Computed values

* TlAuBr$_2$ (C2/m): r²SCAN+rVV10 formation energy -0.5 eV/atom
* Ca$_7$In$_3$O$_2$ (Cmmm): mBEEF (remark: doubtful: it includes the strain energy of another functional's geometry) formation energy -1.4 eV/atom
* Sr$_7$Ge$_3$ (P6$_3$mc): r²SCAN formation energy -0.5 eV/atom
* Ba$_2$Ce$_3$S$_8$ (C2/m): r²SCAN+rVV10 formation energy -2.1 eV/atom
* Cs$_2$Hg$_2$Se$_3$ (C2/m): r²SCAN+D3(BJ) (remark: doubtful: it includes the strain energy of another functional's geometry) formation energy -0.8 eV/atom
* YCuAuIn (F$\bar{4}$3m): r²SCAN formation energy -0.6 eV/atom
* Mo$_2$Re$_2$S$_5$Se$_3$ (Pm): rVV10 formation energy -0.6 eV/atom
* Hg$_3$Zn$_2$S$_5$ (Cm): PET-OMat-S (machine-learned potential) formation energy -0.4 eV/atom
* HfZr$_2$N$_4$ (Cm): r²SCAN formation energy -1.8 eV/atom
* InGaAl3N5 (R3m): LDA (remark: doubtful: it includes the strain energy of another functional's geometry) formation energy -1.2 eV/atom
* Ni$_2$AlSi (P4/mmm): r²SCAN formation energy -0.5 eV/atom
* Ga$_3$In$_2$As$_4$Sb (Imm2): PET-OMat-S (machine-learned potential) formation energy -0.2 eV/atom
* Sn$_{0.733}$La$_{0.267}$Te (Fm$\bar{3}$m), chemically disordered alloy: r²SCAN+rVV10 (remark: The cell didn't keep the structure that is given, since its atoms moved up to 1.9 Å from their sites, so its values are those of a distorted form) formation energy -0.7 eV/atom
* Zn$_2$Ga$_2$O$_5$ (R3m): PBEsol formation energy -1.7 eV/atom
* Bi3SbS2Te4 (R3m): PET-OMat-S+D3(BJ) (machine-learned potential) formation energy -0.3 eV/atom
* cinnabar-type HgSe: r²SCAN+rVV10 formation energy -0.3 eV/atom [lab value: HgSe (F-43m): formation enthalpy = -46 kJ/mol (298 K, thermochemical tables)]